rev-vdW-DF2 predicts that HgTl2O2 (P2_1/c, #14) has a crystal density of 9.28 g cm⁻³.
WC predicts that D022 Pd3Nb has a mean density of states in a window of roughly ±0.2 eV centred on EF of 0.468 states/eV per atom and a mean magnitude of the group velocity on the Fermi surface of 4.559 10⁵ m/s.
As measured, NbSnS2 (P63/mmc) has a density of 5.51 g/cm³ (X-ray density, X-ray powder diffraction). DFT-PBEsol predicts that NbSnS2 (P-6m2, #187) has a crystal density of 5.60 g cm⁻³ and a density of states at the Fermi level of 0.28 per eV per atom.
When unstrained BP (F-43m) is measured, the volume is 11.77 Å³/atom (diffraction). GFN1-xTB (tight binding) predicts that zinc-blende BP (F-43m) (-1.5% uniaxial strain along [110]) has a V/N of 11.8 Å³/atom.